First-principles data

With PET-MAD, harmonic, on a structure that the potential relaxed and DFT didn't, we obtain for Ca1 Mg1 O5 Rh2 [#10] a first phononic band gap edge ratio from a machine-learned interatomic potential (upper/lower, 1 when there is no gap) of 1, a zero-point energy from a machine-learned potential of 70.1 meV per atom and a harmonic lattice entropy at 298 K from ML force field phonons of 144.0 J/(mol K). Calculations on Sc2TaRu4Ge [P4/mmm] (element: Ge) with a learned potential, harmonic, on a structure that the potential relaxed and DFT didn't yield a first phononic band gap edge ratio from a machine-learned interatomic potential (upper/lower, 1 when there is no gap) of 1.17, a zero-point energy from a machine-learned potential of 35.8 meV per atom, a harmonic lattice entropy at 298 K from ML force field phonons of 234.4 J/(mol K), an average vibrational frequency of Ge from a machine-learning potential of 160 cm^-1 and an rms displacement of Ge along one axis at 298 K from a machine-learned potential of 0.070 Å. Calculations on Cu4 Mo1 O5 [#90] with PET-MAD, harmonic, on a structure that the potential relaxed and DFT didn't yield a first phononic band gap edge ratio from a machine-learned interatomic potential (upper/lower, 1 when there is no gap) of 1.46, a zero-point energy from a machine-learned potential of 59.5 meV per atom and a harmonic lattice entropy at 298 K from ML force field phonons of 252 J/(mol K). Calculations on Ir2 Os1 Te6 [#62] (element: Te) with a learned potential, harmonic, on a structure that the potential relaxed and DFT didn't yield a first phononic band gap edge ratio from a machine-learned interatomic potential (upper/lower, 1 when there is no gap) of 1, a zero-point energy from a machine-learned potential of 28.3 meV per atom, a harmonic lattice entropy at 298 K from ML force field phonons of 315.0 J/(mol K), an average vibrational frequency of Te from a machine-learning potential of 155 cm^-1 and an rms displacement of Te along one axis at 298 K from a machine-learned potential of 0.066 Å. With a learned potential, harmonic, on a structure that the potential relaxed and DFT didn't, we obtain for La2 Mn1 Ni1 O6 [#155] a first phononic band gap edge ratio from a machine-learned interatomic potential (upper/lower, 1 when there is no gap) of 1, a zero-point energy from a machine-learned potential of 60.7 meV per atom and a harmonic lattice entropy at 298 K from ML force field phonons of 210 J/(mol K). With a learned potential, harmonic, on a structure that the potential relaxed and DFT didn't, we obtain for Cd1 Cu1 Ga1 S3 [#20] a first phononic band gap edge ratio from a machine-learned interatomic potential (upper/lower, 1 when there is no gap) of 1.29, a zero-point energy from a machine-learned potential of 38.4 meV per atom and a harmonic lattice entropy at 298 K from ML force field phonons of 189.0 J/(mol K). Calculations on Cl1 Cu1 O2 Sr2 [#166] with a learned potential, harmonic, on a structure that the potential relaxed and DFT didn't yield a first phononic band gap edge ratio from a machine-learned interatomic potential (upper/lower, 1 when there is no gap) of 1.35, a zero-point energy from a machine-learned potential of 43.6 meV per atom and a harmonic lattice entropy at 298 K from ML force field phonons of 180.0 J/(mol K). Calculations on Cr2 Ir1 Se5 [#11] with PET-OMat, harmonic, on a structure that the potential relaxed and DFT didn't yield a first phononic band gap edge ratio from a machine-learned interatomic potential (upper/lower, 1 when there is no gap) of 1, a zero-point energy from a machine-learned potential of 30.7 meV per atom and a harmonic lattice entropy at 298 K from ML force field phonons of 267.2 J/(mol K). With PET-OMat, harmonic, on a structure that the potential relaxed and DFT didn't, we obtain for Hf1 La1 Mn1 O5 [#55] a first phononic band gap edge ratio from a machine-learned interatomic potential (upper/lower, 1 when there is no gap) of 1.01, a zero-point energy from a machine-learned potential of 59.3 meV per atom and a harmonic lattice entropy at 298 K from ML force field phonons of 173.6 J/(mol K). With a learned potential, harmonic, on a structure that the potential relaxed and DFT didn't, we obtain for Ca2TiNbO6 [P21/c] a first phononic band gap edge ratio from a machine-learned interatomic potential (upper/lower, 1 when there is no gap) of 1.03, a zero-point energy from a machine-learned potential of 64.1 meV per atom and a harmonic lattice entropy at 298 K from ML force field phonons of 183 J/(mol K). Calculations on Sc5Sn3 [P63/mcm] (element: Sc) with a learned potential, harmonic, on a structure that the potential relaxed and DFT didn't yield a first phononic band gap edge ratio from a machine-learned interatomic potential (upper/lower, 1 when there is no gap) of 1.04, a zero-point energy from a machine-learned potential of 30.4 meV per atom, a harmonic lattice entropy at 298 K from ML force field phonons of 268.8 J/(mol K), an average vibrational frequency of Sc from a machine-learning potential of 187 cm^-1 and an rms displacement of Sc along one axis at 298 K from a machine-learned potential of 0.086 Å. With a learned potential, harmonic, on a structure that the potential relaxed and DFT didn't, we obtain for spiroffite-type Co₂Te₃O₈ a first phononic band gap edge ratio from a machine-learned interatomic potential (upper/lower, 1 when there is no gap) of 1.04, a zero-point energy from a machine-learned potential of 64.4 meV per atom and a harmonic lattice entropy at 298 K from ML force field phonons of 280 J/(mol K). Measurements on it find a standard entropy of 319.2 J/(mol K) (powder, 298.15 K, relaxation calorimetry). With PET-MAD, harmonic, on a structure that the potential relaxed and DFT didn't, we obtain for Br6 Po1 Ru1 [#163] a first phononic band gap edge ratio from a machine-learned interatomic potential (upper/lower, 1 when there is no gap) of 1.29, a zero-point energy from a machine-learned potential of 20.8 meV per atom and a harmonic lattice entropy at 298 K from ML force field phonons of 368.8 J/(mol K). With PET-MAD, harmonic, on a structure that the potential relaxed and DFT didn't, we obtain for Ge2 Se7 W1 [#3] a first phononic band gap edge ratio from a machine-learned interatomic potential (upper/lower, 1 when there is no gap) of 1.12, a zero-point energy from a machine-learned potential of 29.7 meV per atom and a harmonic lattice entropy at 298 K from ML force field phonons of 375 J/(mol K). With PET-MAD, harmonic, on a structure that the potential relaxed and DFT didn't, we obtain for ordered In₀.₅Al₁.₅O₃ [#15] a first phononic band gap edge ratio from a machine-learned interatomic potential (upper/lower, 1 when there is no gap) of 1.05, a zero-point energy from a machine-learned potential of 83.5 meV per atom and a harmonic lattice entropy at 298 K from ML force field phonons of 71.0 J/(mol K). With PET-MAD, harmonic, on a structure that the potential relaxed and DFT didn't, we obtain for Cu2 Mg1 S5 Y2 [#63] a first phononic band gap edge ratio from a machine-learned interatomic potential (upper/lower, 1 when there is no gap) of 1, a zero-point energy from a machine-learned potential of 36.2 meV per atom and a harmonic lattice entropy at 298 K from ML force field phonons of 305 J/(mol K).